Simulation summary

- strontium copper silicide (SrCuSi2) (space group No. 63): r²SCAN+D4 average volume per atom 18.9 Å³ per atom
- Ca-Au-Zn compound CaAu2Zn3 (space group No. 191): r2SCAN average volume per atom 18.3 Å³ per atom
- Cd6S2SeTe3 (space group No. 156), +1% uniaxial strain along [0001]: r2SCAN average volume per atom 30.9 Å³ per atom
- cesium lithium neptunium chloride (CsLiNpCl6) (space group No. 163): r²SCAN+U average volume per atom 34.5 Å³ per atom
- Hf2Co3Ni4 (space group C2/m): r2SCAN average volume per atom 12.6 Å³ per atom
- Mn-Ir-Ga compound MnIr2Ga (space group No. 225): rev-vdW-DF2 average volume per atom 13.8 Å³ per atom
- gold chloride (AuCl) (space group No. 141): rev-vdW-DF2 average volume per atom 25.1 Å³ per atom
- Ta2WRu (space group Fm-3m): PBEsol average volume per atom 15.9 Å³ per atom
- tungsten molybdenum oxide (WMoO4) (space group No. 14): r²SCAN+U average volume per atom 11.7 Å³ per atom
- La-Rh-Bi compound La3RhBi (space group No. 63): r²SCAN+rVV10 average volume per atom 30.9 Å³ per atom
- titanium carbide (TiC) (space group No. 194): MEAM (force field) average volume per atom 11.1 Å³ per atom [measured: TiC (Fm-3m): volume 10.13 Å³/atom (diffraction)]
- RbAgCdTe2 (space group I-4m2): r²SCAN+rVV10 average volume per atom 31.6 Å³ per atom
- Zn2SSe (space group No. 141), at 2 GPa: r2SCAN average volume per atom 17.1 Å³ per atom
- Fe2PtAl3 (space group P4/mmm): r2SCAN average volume per atom 12.9 Å³ per atom
- LiHfPtGa (space group F-43m): PBEsol average volume per atom 15.1 Å³ per atom
- zinc indium aluminum nitride (Zn3InAlN4) (space group No. 61): r2SCAN average volume per atom 12.1 Å³ per atom
- Ta2CSi (space group No. 31): PBEsol average volume per atom 13.8 Å³ per atom
- barium gallium silicide (BaGa3Si) (space group No. 107): TM average volume per atom 21.0 Å³ per atom
- palmierite-type Ba3Nb2O8 (space group No. 166), -2% biaxial strain in the (10-10) plane: LDA average volume per atom 16.1 Å³ per atom [measured: unstrained Ba3Nb2O8 (R-3m): volume 17.29 Å³/atom (diffraction)]
- Si4CSn3 (space group No. 8): BEEF-vdW average volume per atom 22.5 Å³ per atom
- Mo-Fe-Ni compound Mo2FeNi (space group No. 123): r2SCAN average volume per atom 13.2 Å³ per atom
- Dy2FeGa8 (space group P4/mmm): r2SCAN average volume per atom 17.9 Å³ per atom
- Ta2W3C2N3 (space group No. 156): PBEsol average volume per atom 10.4 Å³ per atom
- potassium lanthanum telluride (KLa3Te4) (space group No. 166): r2SCAN average volume per atom 36.6 Å³ per atom